DFT results

According to r2SCAN, the (100) surface of Hf2TiSi2 in P4/mbm (10.1 Å thick film) has a D(E) averaged from about 0.2 eV below to about 0.2 eV above EF of 0.891 states/eV per atom.
At the HSE06 level, an O monovacancy in Ba3Al4O9 in P-1 (2i site at (0.04, 0.79, 0.37)) (remark: further charges may be stable) shows a (2+/+) CTL above the VBM of 3.35 eV, a (2+/+) CTL below the CBM of 2.06 eV, a (+/0) CTL above the VBM of 3.54 eV and a (+/0) CTL below the CBM of 1.88 eV.
According to r2SCAN, EuNi5P3 in Cmcm has a shear modulus of 77.5 GPa, a Young's modulus of 201 GPa, a ν of 0.30, a density ρ of 7.55 g/cm³, a bulk modulus of elasticity of 163 GPa and a universal elastic anisotropy (AU) of 0.21.
According to r²SCAN + SOC, LiAcO2 in Cmcm has a valence-band spin splitting of 0.00 meV, a linear-in-k valence-band spin-splitting parameter of 0.00 eV Å, a spin-splitting energy ΔE (CB) of 0.00 meV and a spin-splitting parameter α of the conduction band of 0.00 eV Å.
According to r2SCAN, Ba2Sr5Ca3 in C2/m has a calculated E_gap of 0.00 eV.
At the HSEsol level, the (010) surface of Pb3SnS4 in P21/m (6.2 Å film) shows a calculated lowest direct band-gap energy E_dir of 1.319 eV.
According to r2SCAN, Ca2Pt2AlSn3 in Cm has a reflectivity for light of wavelength 450 nm of 54 %, a reflectivity for light of wavelength 550 nm of 51 %, a reflectivity for light of wavelength 633 nm of 52 % and a reflectivity for light of wavelength 650 nm of 52 %.
According to r2SCAN, Na2Ca2WO6 in C2/m has a volume of 14.0 Å^3/atom.
At the r2SCAN level, CaCuPuSe3 in Cmcm shows an electron DOS mass mde of 11 mₑ, a NC (300 K) of 8.7e+20 per cm³, a gap to the next-higher conduction band in the same spin channel of 0.00 eV, an E_CBM(opposite spin) − E_CBM of 0.79 eV, an effective hole mass of 1.1 mₑ and a DOS effective mass m*_DOS (holes) of 1.3 mₑ.
At the r2SCAN level, Pt6Cu2Al in P42/mnm shows a ħω_p (intraband, unscreened) of 4.08 eV, a minimum unscreened ħω_p over polarizations of 3.97 eV, a LSPR quality factor −ε′/ε″ (λ = 633 nm) of 0.63, a fraction of incident sunlight absorbed by an opaque specimen of 30 %, a daylight transmission at 10 nm thickness of 21 % and a spectral extent of optical hyperbolicity of 0.00 eV.
According to r2SCAN, fluorite calcium difluoride has an elastic stiffness C11 of 172 GPa, an elastic stiffness C12 of 48.6 GPa and an elastic stiffness C44 of 35.2 GPa. Experimentally, it has a C11 of 164 GPa, a C12 of 44.8 GPa (fluorite, single crystal, 298 K) and a C44 of 34.49 GPa (single crystal, 220 K).
According to r2SCAN, LaNb6Sn5 in R-3m has a ΔHf of -0.36 eV/atom.